Calculated properties

crystal & symmetry & method & remark & result & lab value \\
\hline
body-centered cubic lithium & - & vdW-DF2 & from a calculation that gave no moduli & elastic tensor component C$_{44}$ 11.1 GPa; elastic tensor component C$_{66}$ 11.1 GPa & C44 8.82 GPa (single crystal, 300 K) \\
TaV$_{2}$S$_{5}$Se & P3m1 & r2SCAN+D3(BJ) & doubtful & elastic tensor component C$_{44}$ 13.33 GPa; Poisson's ratio (Voigt–Reuss–Hill average) 0.238 & - \\
V$_{4}$Cr & R-3m & MACE-MPA-0 (machine-learned potential) & - & elastic tensor component C$_{44}$ 79.59 GPa; Poisson's ratio (Voigt–Reuss–Hill average) 0.389; speed of sound (longitudinal, polycrystalline) 6.622 km/s; speed of sound (shear waves, polycrystal) 2.819 km/s; elastic-constant Debye temperature T$_{D}$ 404.6 K & - \\
AgCuIn$_{2}$S$_{4}$ & I-42m & SevenNet-l3i5 (machine-learned potential) & - & elastic tensor component C$_{44}$ 24.10 GPa; Poisson's ratio (Voigt–Reuss–Hill average) 0.358; speed of sound (longitudinal, polycrystalline) 4.202 km/s; speed of sound (shear waves, polycrystal) 1.977 km/s; elastic-constant Debye temperature T$_{D}$ 231.6 K & - \\
Hg$_{4}$SSe$_{3}$ & P-4m2 & PET-OMAD-S (machine-learned potential) & - & elastic tensor component C$_{44}$ 20.82 GPa; Poisson's ratio (Voigt–Reuss–Hill average) 0.379; speed of sound (longitudinal, polycrystalline) 2.963 km/s; speed of sound (shear waves, polycrystal) 1.308 km/s; elastic-constant Debye temperature T$_{D}$ 144.9 K & - \\
BaGa3Si & I4mm & PET-MAD-S 1.6 (machine-learned potential) & - & elastic tensor component C$_{44}$ 42.84 GPa; Poisson's ratio (Voigt–Reuss–Hill average) 0.281; speed of sound (longitudinal, polycrystalline) 3.938 km/s; speed of sound (shear waves, polycrystal) 2.172 km/s; elastic-constant Debye temperature T$_{D}$ 257.9 K & - \\
Sc$_{2}$AsS & P6$_{3}$/mmc & PET-OMat-S (machine-learned potential) & - & elastic tensor component C$_{44}$ 65.69 GPa; Poisson's ratio (Voigt–Reuss–Hill average) 0.250; speed of sound (longitudinal, polycrystalline) 6.226 km/s; speed of sound (shear waves, polycrystal) 3.592 km/s; elastic-constant Debye temperature T$_{D}$ 440.8 K & - \\
Fe5Co4Pt & P4/mmm & EAM (force field) & doubtful: it relaxed to a cell whose proportions differ from the given one's by over 8% & elastic tensor component C$_{44}$ 128.0 GPa; Poisson's ratio (Voigt–Reuss–Hill average) 0.339; speed of sound (longitudinal, polycrystalline) 5.423 km/s; speed of sound (shear waves, polycrystal) 2.678 km/s; elastic-constant Debye temperature T$_{D}$ 396.8 K & - \\
Ti$_{2}$MoRu$_{4}$Ag & P4/mmm & PET-MAD-S 1.6 (machine-learned potential) & - & elastic tensor component C$_{44}$ 79.14 GPa; largest normal-mode wavenumber at the simulation cell's Brillouin-zone center 331.8 1/cm; Poisson's ratio (Voigt–Reuss–Hill average) 0.301; speed of sound (longitudinal, polycrystalline) 5.619 km/s; speed of sound (shear waves, polycrystal) 2.999 km/s; elastic-constant Debye temperature T$_{D}$ 407.3 K & - \\
ZrSn$_{4}$S$_{4}$Se$_{6}$ & P3m1 & PET-OMat-S+D3(BJ) (machine-learned potential) & - & elastic tensor component C$_{44}$ 8.70 GPa; Poisson's ratio (Voigt–Reuss–Hill average) 0.249 & - \\
Cd$_{5}$ZnSSe$_{5}$ & R3 & Stillinger-Weber (force field) & - & elastic tensor component C$_{44}$ 30.64 GPa; Poisson's ratio (Voigt–Reuss–Hill average) 0.258; speed of sound (longitudinal, polycrystalline) 4.260 km/s; speed of sound (shear waves, polycrystal) 2.432 km/s; elastic-constant Debye temperature T$_{D}$ 270.5 K & - \\
MoGaSb & I4mm & PET-OMAD-S (machine-learned potential) & - & elastic tensor component C$_{44}$ 112.0 GPa; Poisson's ratio (Voigt–Reuss–Hill average) 0.208; speed of sound (longitudinal, polycrystalline) 5.559 km/s; speed of sound (shear waves, polycrystal) 3.375 km/s; elastic-constant Debye temperature T$_{D}$ 432.4 K & - \\
Rb$_{2}$AuBr & Fm-3m & DFT-r2SCAN & - & elastic tensor component C$_{44}$ 8.33 GPa; Poisson's ratio (Voigt–Reuss–Hill average) 0.248; speed of sound (longitudinal, polycrystalline) 2.349 km/s; speed of sound (shear waves, polycrystal) 1.359 km/s; elastic-constant Debye temperature T$_{D}$ 136.9 K & - \\
NaAlSe2 & I4/mcm & PET-MAD-S 1.6 (machine-learned potential) & - & elastic tensor component C$_{44}$ 16.62 GPa; Poisson's ratio (Voigt–Reuss–Hill average) 0.302 & - \\
Ni3Fe & I4/mmm & CHGNet 0.3.0 (machine-learned potential) & - & elastic tensor component C$_{44}$ 63.85 GPa; Poisson's ratio (Voigt–Reuss–Hill average) 0.345; speed of sound (longitudinal, polycrystalline) 4.536 km/s; speed of sound (shear waves, polycrystal) 2.205 km/s; elastic-constant Debye temperature T$_{D}$ 332.2 K & Ni3Fe (phase not stated): Debye temperature 400 K (calorimetric, approximate value, specific heat) \\
NaIrTe2 & P-3m1 & SevenNet-0 (machine-learned potential) & - & elastic tensor component C$_{44}$ 10.90 GPa; Poisson's ratio (Voigt–Reuss–Hill average) 0.371; speed of sound (longitudinal, polycrystalline) 2.987 km/s; speed of sound (shear waves, polycrystal) 1.355 km/s; elastic-constant Debye temperature T$_{D}$ 153.4 K & - \\
Cd$_{6}$S$_{2}$Se$_{3}$Te & P31m & MACE-MPA-0 (machine-learned potential) & - & elastic tensor component C$_{44}$ 12.16 GPa; Poisson's ratio (Voigt–Reuss–Hill average) 0.348; speed of sound (longitudinal, polycrystalline) 3.430 km/s; speed of sound (shear waves, polycrystal) 1.654 km/s; elastic-constant Debye temperature T$_{D}$ 178.6 K & - \\
Pt$_{3}$Al$_{4}$ & R-3m & SevenNet-l3i5 (machine-learned potential) & - & elastic tensor component C$_{44}$ 27.33 GPa; Poisson's ratio (Voigt–Reuss–Hill average) 0.417; speed of sound (longitudinal, polycrystalline) 4.186 km/s; speed of sound (shear waves, polycrystal) 1.580 km/s; elastic-constant Debye temperature T$_{D}$ 213.0 K & - \\
KNaBeGeBr$_{6}$ & R3 & PET-MAD-S 1.6+D3(BJ) (machine-learned potential) & - & elastic tensor component C$_{44}$ 4.69 GPa; Poisson's ratio (Voigt–Reuss–Hill average) 0.384; speed of sound (longitudinal, polycrystalline) 2.379 km/s; speed of sound (shear waves, polycrystal) 1.033 km/s; elastic-constant Debye temperature T$_{D}$ 109.3 K & - \\
LiAgIn$_{2}$Se$_{4}$ & I-4 & MACE-MPA-0+D3(BJ) (machine-learned potential) & - & elastic tensor component C$_{44}$ 19.83 GPa; largest normal-mode wavenumber at the simulation cell's Brillouin-zone center 362.3 1/cm; Poisson's ratio (Voigt–Reuss–Hill average) 0.363; speed of sound (longitudinal, polycrystalline) 3.366 km/s; speed of sound (shear waves, polycrystal) 1.559 km/s; elastic-constant Debye temperature T$_{D}$ 175.2 K & - \\
HfTi$_{2}$Cr$_{2}$N$_{5}$ & R3m & SevenNet-l3i5 (machine-learned potential) & - & elastic tensor component C$_{44}$ 34.39 GPa; Poisson's ratio (Voigt–Reuss–Hill average) 0.402; speed of sound (longitudinal, polycrystalline) 5.775 km/s; speed of sound (shear waves, polycrystal) 2.343 km/s; elastic-constant Debye temperature T$_{D}$ 370.9 K & - \\
Ca$_{3}$Ni$_{2}$O$_{6}$ & R-3c & MACE-MPA-0 (machine-learned potential) & - & elastic tensor component C$_{44}$ 56.09 GPa; Poisson's ratio (Voigt–Reuss–Hill average) 0.276; speed of sound (longitudinal, polycrystalline) 6.938 km/s; speed of sound (shear waves, polycrystal) 3.859 km/s; elastic-constant Debye temperature T$_{D}$ 566.9 K & - \\
FeCu$_{4}$S$_{4}$ & I-42m & PET-OMat-S (machine-learned potential) & - & elastic tensor component C$_{44}$ 28.56 GPa; Poisson's ratio (Voigt–Reuss–Hill average) 0.343; speed of sound (longitudinal, polycrystalline) 4.776 km/s; speed of sound (shear waves, polycrystal) 2.336 km/s; elastic-constant Debye temperature T$_{D}$ 305.5 K & - \\
In$_{4}$AlSb$_{5}$ & I-4m2 & PET-OMat-S (machine-learned potential) & - & elastic tensor component C$_{44}$ 26.10 GPa; Poisson's ratio (Voigt–Reuss–Hill average) 0.298; calculated Vickers hardness (empirical relation) 2.863 GPa; speed of sound (longitudinal, polycrystalline) 3.571 km/s; speed of sound (shear waves, polycrystal) 1.915 km/s; elastic-constant Debye temperature T$_{D}$ 194.3 K & - \\